Simulation summary

Task: estimate the GGA-PBEsol result for InAl₃PSb₃ (space group R3m, #160).
Answer: cell volume per atom 28.3 A^3/atom

Task: estimate the r2SCAN meta-GGA result for DyIn₃O₆ (space group Ia3̄, #206).
Answer: cell volume per atom 13.6 A^3/atom

Q: What does r2SCAN meta-GGA give for Mg₂Ni₅P₃ (space group Cmc2₁, #36)?
A: The cell volume per atom is 12.5 A^3/atom.

Task: estimate the r2SCAN meta-GGA result for La₅PtGa₂ (space group Pbam, #55).
Answer: cell volume per atom 30.1 A^3/atom

Q: What does r2SCAN+rVV10 give for orthorhombic BaZn₂As₂?
A: The cell volume per atom is 22.8 A^3/atom.
Measurements on it find a volume of 23.19 Å³/atom (diffraction).

Q: What does r2SCAN meta-GGA give for MnFe₂Ge₃ (space group Cmmm, #65)?
A: The cell volume per atom is 14.7 A^3/atom.

Task: estimate the r2SCAN+rVV10 result for NaSm2US6 (space group R3).
Answer: cell volume per atom 25.9 A^3/atom

Task: estimate the r2SCAN+rVV10 result for Ba2InGaS5 (space group Cmc21).
Answer: cell volume per atom 25.3 A^3/atom

Q: What does GGA-PBE give for ICl (space group P2₁/c, #14) (remark: it relaxed far from the starting structure)?
A: The cell volume per atom is 49.9 A^3/atom.
Measurements on it find a volume of 35.72 Å³/atom (diffraction).

Task: estimate the BEEF-vdW result for CdPb3S3Se (space group R3m).
Answer: cell volume per atom 26.7 A^3/atom

Task: estimate the r2SCAN0 result for cotunnite-type PbBr2 (space group Pnma).
Answer: cell volume per atom 31.4 A^3/atom
As measured, it has a volume of 30.32 Å³/atom (diffraction).

Task: estimate the r2SCAN meta-GGA result for Y2Pt5Ga4 (space group Fmmm).
Answer: cell volume per atom 18.4 A^3/atom

Q: What does r2SCAN meta-GGA give for Ti₃Zn₂Al₂ (space group I4/mmm, #139)?
A: The cell volume per atom is 15.6 A^3/atom.

Q: What does r2SCAN meta-GGA give for a random solid solution of MnIr₀.₇₅Rh₀.₂₅ (space group P4/mmm, #123)?
A: The cell volume per atom is 13.6 A^3/atom.

Task: estimate the r2SCAN+D3(BJ) result for C₁₄H₄Br₁₀ (space group P1̄, #2) (2 GPa).
Answer: cell volume per atom 15.6 A^3/atom
In experiments on C14H4Br10 (P-1) at ambient pressure, the volume is 17.65 Å³/atom (273 K, diffraction).

Q: What does r2SCAN meta-GGA give for Sc₂Mg₂Ti (space group I4/mmm, #139)?
A: The cell volume per atom is 22.3 A^3/atom.

Q: What does r2SCAN meta-GGA give for Pb₂HfTiO₆ (space group R3, #146)?
A: The cell volume per atom is 13.3 A^3/atom.

Q: What does r2SCAN meta-GGA give for Mo₂CoAl₃ (space group R3̄m, #166)?
A: The cell volume per atom is 13.7 A^3/atom.

Task: estimate the rVV10 result for C₂H₆Cl₅SeTa (space group Cmc2₁, #36) (biaxially strained by -2% in the (001) plane).
Answer: cell volume per atom 16.6 A^3/atom

Q: What does r2SCAN meta-GGA give for Mn₃Al₂Si₃ (space group P1̄, #2)?
A: The cell volume per atom is 12.7 A^3/atom.

Task: estimate the GGA-PBEsol result for Mg₂Cd₃S₃Se₂ (space group Imm2, #44).
Answer: cell volume per atom 25.1 A^3/atom

Q: What does r2SCAN meta-GGA give for Ra₃Zr₂O₇ (space group I4/mmm, #139)?
A: The cell volume per atom is 16.8 A^3/atom.

Task: estimate the DFT-LDA result for Mn₄N (space group Pm3̄m, #221) (under uniaxial strain of +1.6% in the [111] direction).
Answer: cell volume per atom 9.7 A^3/atom
Measurements on unstrained Mn4N (Pm-3m) find a volume of 11.57 Å³/atom (diffraction).

Q: What does MACE-MPA-0 (machine-learned potential) give for In5GaP4Sb2 (space group Cm)?
A: The cell volume per atom is 28.5 A^3/atom.

Task: estimate the r2SCAN+rVV10 result for HoOBr (space group Pmmn).
Answer: cell volume per atom 23.2 A^3/atom

Task: estimate the r2SCAN meta-GGA result for Hf₂TiO₆ (space group Cc, #9).
Answer: cell volume per atom 10.9 A^3/atom

Q: What does TM give for MgHgC₄N₄S₄ (space group I4̄, #82) (remark: doubtful: it relaxed to a cell whose proportions differ from the given one's by over 8%)?
A: The cell volume per atom is 18.1 A^3/atom.

Q: What does GGA-PBEsol give for KTlCu₄Nb₂S₈ (space group Pm, #6) (biaxially strained by +1% in the (100) plane)?
A: The cell volume per atom is 22.9 A^3/atom.

Q: What does HSE06+D3(BJ) give for CdSnS3 (space group R-3)?
A: The cell volume per atom is 21.3 A^3/atom.

Task: estimate the mBEEF result for Bi₂O₂S (space group Pnnm, #58) (4 GPa).
Answer: cell volume per atom 17.3 A^3/atom

Task: estimate the r2SCAN meta-GGA result for MgTiPtCu (space group F-43m).
Answer: cell volume per atom 15.0 A^3/atom

Q: What does r2SCAN meta-GGA give for Ga (space group Immm)?
A: The cell volume per atom is 20.3 A^3/atom.
As measured, Ga (Cmcm) has a volume of 18.63 Å³/atom (220 K, diffraction).